SrAu$_2$InSn (space group No. 44)
functional: OFR2
volume: 24 Å³/atom

Gd(TeO$_3$)Br (space group No. 62)
functional: DFT (r2SCAN)
volume: 21 Å³/atom

Cd4Zn7CoMo12O48 (space group P1)
functional: r2SCAN+U
volume: 11 Å³/atom

SrMg$_2$O$_3$ (space group No. 59)
functional: DFT (r2SCAN)
volume: 12 Å³/atom

Cd3HgZn4Se8 (space group R3m), at 1.5 GPa
functional: DFT (r2SCAN)
volume: 25 Å³/atom

Hf$_{12}$TiN$_7$ (space group No. 148)
functional: DFT (PBEsol)
volume: 15 Å³/atom

CsMoSO$_6$ (space group No. 149)
functional: MACE-MPA-0 (machine-learned potential)
volume: 16 Å³/atom

rutile TaO$_2$ (space group No. 136)
functional: hybrid DFT (HSE06)
volume: 12 Å³/atom
expt.: TaO2 (I41/a): volume 11.31 Å³/atom (diffraction)

Y$_2$Pd$_7$Al$_{12}$ (space group No. 174)
functional: DFT (r2SCAN)
volume: 17 Å³/atom

ordered InP$_{0.75}$Sb$_{0.25}$ (space group No. 160)
functional: DFT (PBEsol)
volume: 28 Å³/atom

CaAgAu$_2$ (space group No. 63)
functional: DFT (r2SCAN)
volume: 20 Å³/atom

NbFe$_{12}$Co$_3$Be$_{32}$ (space group No. 119)
functional: DFT (r2SCAN)
volume: 9 Å³/atom

LaIrZn (space group P-6m2), +1.6% uniaxial strain along [1-100]
functional: DFT-LDA
volume: 21 Å³/atom

TiCr5Ga2 (space group P-4m2)
functional: DFT (PBEsol)
volume: 12 Å³/atom

CrNi (space group No. 123)
functional: hybrid DFT (HSE06)
volume: 11 Å³/atom

ordered Hf$_{0.5}$Ti$_{0.5}$Ru (space group No. 123)
functional: DFT (r2SCAN)
volume: 16 Å³/atom

Ba3LaAlGeO8 (space group Pc)
functional: DFT (r2SCAN)
volume: 16 Å³/atom

Fe$_2$Ni$_5$Pd$_5$ (space group No. 47), ordered Pmmm structure with 33% unlike-atom pairs
functional: PET-OMat-S (machine-learned potential)
volume: 13 Å³/atom

N-Nb$_2$O$_5$, -1.2% (001) biaxial strain
functional: DFT (PBEsol)
volume: 14 Å³/atom
expt.: unstrained Nb2O5 (C2/c): volume 11.91 Å³/atom (diffraction)

AgAlO2 (space group I-4m2)
functional: DFT (r2SCAN)
volume: 14 Å³/atom
expt.: AgAlO2 (P63/mmc): volume 11.09 Å³/atom (diffraction)

ZrIrZnIn (space group F-43m)
functional: hybrid DFT (HSE06)
volume: 17 Å³/atom

Na$_3$Fe$_2$Se$_4$ (space group No. 62)
functional: DFT (r2SCAN)
volume: 24 Å³/atom
expt.: volume 23.45 Å³/atom (diffraction)

Rb$_2$KTeH (space group No. 123)
functional: DFT (PBEsol)
volume: 33 Å³/atom

W4Ru3 (space group R3m)
functional: DFT (r2SCAN)
volume: 15 Å³/atom